Calculated properties

At the HSE06 level, tetragonal In$_2$AgSb (P4/mmm, No. 123) shows a bulk modulus of 51 GPa.
According to r²SCAN+rVV10, orthorhombic RbKCuVSe$_4$ (F222, No. 22) has a bulk modulus of 23 GPa.
Experiment gives CrLaO3 (Pnma) a bulk modulus of 188 GPa (high-pressure neutron powder diffraction at room temperature). At the r²SCAN+U level, CrLaO3 (Pnma, #62) shows a bulk modulus of 185 GPa.
According to r2SCAN, rhombohedral TlZn$_4$Sb$_3$O$_{12}$ (R3, No. 146) has a bulk modulus of 131 GPa.
According to r2SCAN, CsH3P2O7·H2O (P-1) has a bulk modulus of 20 GPa.
At the r²SCAN+rVV10 level, CrB-type yttrium monosilicide shows a bulk modulus of 95 GPa.
At the PET-OMAD-S (machine-learned potential) level, triclinic Cs$_2$AuCuSeS (P1, No. 1) shows a bulk modulus of 16 GPa.
According to r2SCAN, tetragonal HfTaN (P4/nmm, No. 129) has a bulk modulus of 236 GPa.
According to rev-vdW-DF2, Pb5Sn3 (P4/mmm) has a bulk modulus of 39 GPa.
According to optB88-vdW, Ba3AsBr3 (Pm-3m) has a bulk modulus of 33 GPa.
According to r²SCAN+U, orthorhombic CuFeO(PO$_4$) (Pnma, No. 62) has a bulk modulus of 152 GPa.
According to r2SCAN, LaAsO4 (I41/amd) has a bulk modulus of 117 GPa.
At the r2SCAN level, ScMo2 (Fd-3m) shows a bulk modulus of 168 GPa.
According to r2SCAN, orthorhombic Mn$_3$C$_2$ (Pnma, No. 62) has a bulk modulus of 178 GPa.
At the r2SCAN level, tetragonal YNi$_3$Si (P4mm, No. 99) shows a bulk modulus of 146 GPa.
At the r²SCAN+rVV10 level, monoclinic Ba$_3$Al$_2$Bi$_4$ (C2/c, No. 15) shows a bulk modulus of 30 GPa.